Computed values

Q: What does r2SCAN+rVV10 give for the Ta₂GaC(0001) (P6₃/mmc)/ScPt₃(111) (Pm3̄m) interface?
A: The ideal work of separation is 4.99 J/m², the shortest interatomic distance across the interface is 2.55 Å and the Φ(Ta₂GaC) − Φ(ScPt₃) is 0.10 eV.

Task: estimate the DFT (r2SCAN) result for monoclinic Mn₂NiSr₈N₈ in C2/m.
Answer: d ln μ/d ln V of the magnetic moment μ 0.88 and bulk modulus of elasticity 63.2 GPa

Task: estimate the DFT (r2SCAN) result for the (110) facet of cubic Ru₄Co₃NaO₁₂ in Im3̄.
Answer: specific surface energy 1.53 J/m²

Q: What does hybrid DFT (HSE06) give for orthorhombic ZnCaOSe in Pnma?
A: The calculated bandgap energy is 3.20 eV.

Q: What does DFT (r2SCAN) give for Mg5Al2Sn in I4/mcm?
A: The C11 is 71.9 GPa, the C12 is 35.7 GPa, the C13 is 37.5 GPa, the C33 is 48.5 GPa, the C44 is 10.2 GPa and the C66 is 5.1 GPa.

Q: What does DFT (r2SCAN) give for trigonal Zn₂CaF₆ in P3̄1m?
A: The effective mass of electrons is 0.55 m0.

Task: estimate the r2SCAN+rVV10 with dielectric-dependent hybrid r2SCAN band edges result for the BeTe(110) (F4̄3m)/Si₃Ge(112) (P4̄m2) [diamond structure (110)] heterojunction (remark: not checked against measurements).
Answer: band offset VBM(BeTe) − VBM(Si₃Ge) -0.75 eV and band offset CBM(BeTe) − CBM(Si₃Ge) 1.17 eV

Task: estimate the r2SCAN+rVV10 result for trigonal ZrGaLiCl₆ in P3̄1c.
Answer: principal EFG component Vzz at the Li site -0.008 ×10²¹ V/m², asymmetry parameter of the electric field gradient at Li 0.00, magnitude of CQ(Li) 0.0077 MHz, max. NQR freq. (Li) 0.0038 MHz, principal EFG component Vzz at the Ga site -0.27 ×10²¹ V/m² and asymmetry parameter of the electric field gradient at Ga 0.00

Measurements on ZrSiO4 (I41/amd) find a volume of 10.99 Å³/atom (diffraction).
Q: What does PBE0 give for tetragonal ZrSiO₄ in I4₁/amd?
A: The volume per atom is 10.9 Å3/atom.

Task: estimate the r2SCAN+rVV10 result for the MgGeAs₂(110) (I4̄2d)/CdSnP₂(110) (I4̄2d) heterojunction (remark: not checked against measurements).
Answer: band offset VBM(MgGeAs₂) − VBM(CdSnP₂) -0.02 eV and band offset CBM(MgGeAs₂) − CBM(CdSnP₂) 0.37 eV

Task: estimate the DFT (r2SCAN) result for Ni5B2 in C2/c.
Answer: Bader volume averaged over Ni sites 9.9 Å^3 and Bader volume averaged over B sites 7.0 Å^3

Q: What does r2SCAN+rVV10 give for triclinic Ba₂Se₃S in P1 (at T = 300 K)?
A: The frequency ω at which the normalized cumulative κL of 100 nm grains reaches 50% is 40 cm^-1 and the frequency ω at which the normalized cumulative κL of 100 nm grains reaches 90% is 87 cm^-1.

Q: What does hybrid DFT (HSE06) give for cubic AuK₄Cl₃ in Pm3̄m?
A: The calculated bandgap energy is 4.37 eV.

Task: estimate the DFT (r2SCAN) result for monoclinic Sn₂AgLa₂ in C2/m.
Answer: magnetic moment 0.00 μB per atom

Task: estimate the MS-PBEl result for tetragonal Al₄V₂Hf in I4/mmm.
Answer: DOS within ~0.2 eV of EF 0.490 states/eV per atom

Q: What does r2SCAN+U give for trigonal V₂Ni₄O₉ in P3̄c1?
A: The modulus of rigidity (G) is 73 GPa and the E is 194 GPa.

Q: What does DFT (r2SCAN) give for Pt2ZrGa in P63/mmc?
A: The ε′(633 nm) is 8.0 and the imaginary part of the relative permittivity at 633 nm is 10.

When unstrained GaN (P63mc) is measured, the volume is 11.52 Å³/atom (diffraction).
Q: What does DFT-PBEsol give for rock-salt GaN in Fm3̄m (+1.5% biaxial strain parallel to (110))?
A: The volume per atom is 9.6 Å3/atom.

Task: estimate the r2SCAN+rVV10 result for the LaB₆(111) (Pm3̄m)/Na₃NpO₆H₂(010) (Fdd2) interface.
Answer: shortest interatomic distance across the interface 1.43 Å and interface dipole potential step ΔV -0.37 eV

Task: estimate the DFT-PBEsol result for the (113) surface of Hf3NiGe3 in C2/m (no spin).
Answer: specific surface energy 1.77 J/m²

Task: estimate the DFT (r2SCAN) result for monoclinic SnGaTi₄ in C2/m.
Answer: ρ × λ (worst axis) 53.8 ×10⁻¹⁶ Ω m²

Task: estimate the DFT (r2SCAN) result for TiNbV in P4/nmm.
Answer: magnetic moment 0.00 μB per atom

Q: What does HSE06+D3 give for SnGeSSe3 in P21/m (+4.5% biaxial strain in the (100) plane)?
A: The calculated smallest direct gap is 1.037 eV, the strain-induced change in total energy is 41.57 meV atom⁻¹ and the ⟨σ∥⟩ (tension positive) is 5.673 GPa.

Task: estimate the DFT (r2SCAN) result for rhombohedral Sn₂NiBa in R3̄m.
Answer: interband contribution to ε2 at 0.5 eV 19, interband contribution to ε2 at 0.75 eV 23, interband contribution to ε2 at 1 eV 15, interband contribution to ε2 at 1.25 eV 12, interband contribution to ε2 at 1.5 eV 11 and interband contribution to ε2 at 2 eV 8.0